According to DFT-r2SCAN, LuCo3O6 (Pnma) has a formation energy from the elements of -1.95 eV per atom.
At the DFT (LDA) level, ScYGaN3 (P3m1) (with the lattice vectors of ScInGaN3) shows a computed E_gap of 0.61 eV.
When LuVO4 (I41/amd) is measured, the volume is 12.80 Å³/atom (298 K, diffraction). According to DFT-PBE, zircon-type LuVO4 has a cell volume per atom of 13.1 Å^3/atom.
According to PET-OMAD-S (machine-learned potential), zinc-blende AlAs (F-43m) (+1.6% [001] uniaxial strain, lateral dimensions fixed) has a min. optical phonon freq. at Γ (imag. as negative) of 342.6 cm-1.
According to DFT-HSE06, TlCu4S3 (P4/mmm) has a calculated density of 6.45 g/cm^3 and an E_compound − E_competing phases of 30 meV atom⁻¹.
According to PBE+SOC, the (110) surface plane of CsCl-type RuTi (8.7 Å thin film) has a density of electronic states g(E) within roughly 0.2 eV on either side of the Fermi level of 0.736 states/eV per atom.
According to r²SCAN+U, Ba2Ni2O5 (P3m1) has a computed smallest direct gap of 0.98 eV.
At the r²SCAN+U level, SrSmFeO4 (I4mm) (remark: 4f moments left out) shows a maximum magnetic moment on an individual atom of 3.85 μ_B, a saturation magnetisation μ_0M_s of 0.00 T and an energy change from FM to the most stable non-FM ordering of -242 meV per magnetic atom.